According to r2SCAN+rVV10, trigonal TaTl8S (P-3m1, trigonal) has a density of 11.48 g/cm³, an energy above competing phases of 50 meV/atom, a cohesive energy of 3.19 eV/atom and a states at Fermi level of 0.51 per eV per atom.
At the r²SCAN level, tetragonal Sr2CuO2Cl2 (I4/mmm, tetragonal) shows a density of 4.58 g/cm³, an energy above competing phases of -21 meV/atom and a cohesive energy of 4.63 eV/atom.
Experiment gives Ni2B (I4/mcm) a volume of 8.82 Å³/atom (diffraction). According to PBEsol, Ni2B (I4/mcm) has a volume of 8.5 Å³ per atom.
According to PBEsol+DMFT at 600 K with a fixed double counting, orthorhombic Cs2CoP2 (Cmcm, orthorhombic) (double counting: fixed, kelvin: 600) has a magnetic ions' share of the states at the poorer edge of the gap by DMFT, taken as 0 if there is no gap or a wide band sets it of 0.0 %.
In the lab, unstrained C (Fd-3m) shows a volume of 5.67 Å³/atom (diffraction). According to rev-vdW-DF2, C (R-3m) (-3% biaxial strain in the (0001) plane) has a volume of 8.3 Å³ per atom.
According to r²SCAN, hexagonal YNi3B2 (P6/mmm, hexagonal) has a volume of 11.0 Å³ per atom.
At the r2SCAN, from the optical spectrum level, BaMg3Zn2 (P6/mmm) shows a plasma energy of the free electrons of 5.16 eV.
According to PBE, tetragonal Sc2Pt4InAl (P4/mmm, tetragonal) has a density of 12.25 g/cm³, an energy above competing phases of 8 meV/atom, a cohesive energy of 5.53 eV/atom and a states at Fermi level of 0.48 per eV per atom.